Computed values

RbEu(SO$_{4}$)$_{2}$ (C2/c, No. 15), at a temperature of 300 K by r2SCAN => a-axis κ$_{ph}$ within one 100 nm crystallite 0.53 W m⁻¹ K⁻¹, lattice thermal conductivity κ$_{L}$ of an individual 100 nm crystallite along the b axis 1.4 W m⁻¹ K⁻¹, lattice thermal conductivity κ$_{L}$ of an individual 100 nm crystallite along the c axis 1.2 W m⁻¹ K⁻¹
tetragonal MoO$_{2}$ (100) on top of orthorhombic TiB (210) by r2SCAN+rVV10 => work of separation 3.14 J m-2, shortest distance across the interface 1.43 Å, contact potential difference Φ(film) − Φ(substrate) 1.94 eV
Na4OBr2 (I4/mmm) by r2SCAN => mean phonon frequency ⟨ω⟩ for Na atoms 168 1/cm, mean phonon frequency ⟨ω⟩ for O atoms 346 1/cm, mean phonon frequency ⟨ω⟩ for Br atoms 76 1/cm
CuAl2-type Ta$_{2}$Ni by PBEsol => atomic volume 15.2 Å³/atom; vs experimental value: volume = 15.69 Å³/atom (diffraction)
magnesium nickel phosphide (Mg$_{2}$NiP$_{2}$) (P3, No. 143) by r2SCAN+rVV10 => total magnetic moment per atom 0.00 μB/atom
film of tetragonal Si$_{3}$Ge (112) [diamond structure (110)] on tetragonal AlGaAs$_{2}$ (112) [zincblende (110)] by r2SCAN+rVV10 with dielectric-dependent hybrid r2SCAN band edges (remark: not checked against measurements) => valence band offset of the film with respect to the substrate 0.44 eV, conduction band offset of the film with respect to the substrate -0.61 eV
two-layer pseudowollastonite (CaSiO$_{3}$) (C2/c, No. 15), (11-1) surface, O-terminated, with SiO, O and Ca beneath by r2SCAN => position of filled surface states above the valence band edge 0.50 eV, surface LUMO depth below the bulk conduction band minimum 0.36 eV, isotropic surface stress f (tensile positive) -0.2 N/m
Zr3O3N2 (Cm) by r2SCAN => nearest-neighbour Zr–O distance 2.00 Å, nearest-neighbour Zr–N distance 2.12 Å
BaSrCu$_{2}$Se$_{2}$F$_{2}$ (P4mm, No. 99), p-type conduction by HSE06 with spin–orbit coupling => maximum S²σ/τ at 300 K for abs(S) ≥ 100 μV/K 6.9 ×10¹⁰ W/(m K² s)
C$_{9}$H$_{13}$NO$_{5}$ (P-1, No. 2) by r2SCAN+rVV10 => electric field gradient V$_{zz}$ at N -9.87 ×10²¹ V/m², N-site field-gradient asymmetry parameter 0.86, size of the N NMR quadrupolar coupling C$_{Q}$ 4.88 MHz, highest N NQR frequency 4.71 MHz
Hf$_{2}$VSn intermetallic (P4/mmm, No. 123) by SevenNet-l3i5 (machine-learned potential) (remark: doubtful: it relaxed to a cell whose proportions differ from the given one's by over 8%; without LO-TO splitting) => top zone-centre optical mode 184 1/cm
magnesium ruthenium phosphide (Mg$_{2}$Ru$_{2}$P) (C2/m, No. 12), neutral O interstitial, 30-atom supercell by LDA => density of states within about 0.4 eV of the Fermi energy 0.393 states/eV per atom
titanium tungsten nitride (TiWN$_{3}$) (C2/m, No. 12) by r2SCAN => density 8.29 g/cm3, cohesive energy (E$_{coh}$) 6.38 eV per atom, N(E$_{F}$) 0.25 per eV per atom
HfZr$_{3}$Ti$_{3}$Tl intermetallic (P3m1, No. 156) by r2SCAN => density of states within about 0.4 eV of the Fermi energy 1.053 states/eV per atom
Pb$_{3}$CdS$_{2}$Se$_{2}$ (R-3m, No. 166) by r2SCAN => computed E$_{g}$ 0.82 eV
TiAsS$_{4}$ (P2/m, No. 10) by r2SCAN+rVV10 => shear modulus 23.8 GPa, Young's modulus 59.3 GPa, Poisson's ratio ν 0.25, density 3.46 g/cm3, K 27.7 GPa, elastic anisotropy (universal index) 6.3
tungsten sulfide (WS$_{2}$), free-standing 2D crystal, strained +1% along both in-plane axes by PBEsol => ionisation energy 5.78 eV
PbPt(SO4)2 (C2/m) by r2SCAN shifted to the HSE06 gap => n (λ = 589 nm, E nearly ⊥ bc) 1.76, n (E ∥ b, λ = 589 nm) 1.83, n at 589 nm along the indicatrix axis 6° from the crystallographic c axis 1.87
Ta$_{2}$NiRuSn$_{2}$ intermetallic (I-42d, No. 122) by r2SCAN => atomic volume 18.6 Å³/atom
gold zinc silicide (Au$_{8}$Zn$_{2}$Si) (Cm, No. 8) by r2SCAN => electronic DOS at the Fermi energy 0.22 per eV per atom
Cs2RaZn3F12 (R-3m) by r2SCAN => electric field gradient V$_{zz}$ at Zn 2.44 ×10²¹ V/m², Zn-site field-gradient asymmetry parameter 0.70, size of the Zn NMR quadrupolar coupling C$_{Q}$ 7.20 MHz, highest Zn NQR frequency 2.00 MHz
hexagonal ZrNi$_{3}$ (10-10) contact on tetragonal AgInS$_{2}$ (110) by r2SCAN+rVV10 with HSE06 band edges (remark: this method failed a lab check: a barrier's change between two metals on one substrate) => Φ$_{Bn}$ -0.10 eV, Φ$_{Bp}$ 1.55 eV
RuIr$_{2}$ intermetallic (I4/mmm, No. 139) by r2SCAN => Fermi-level density of states g(E$_{F}$) in the presence of SOC 0.80 per eV per atom, SOC-corrected cohesive energy 6.34 eV per atom
rubidium copper gold carbide (Rb$_{2}$CuAuC$_{4}$) (Pmmm, No. 47) by MACE-MPA-0 (machine-learned potential) (remark: doubtful: it relaxed to a cell whose proportions differ from the given one's by over 8%) => softest optical mode frequency at q = 0 (negative if unstable) 35.22 1/cm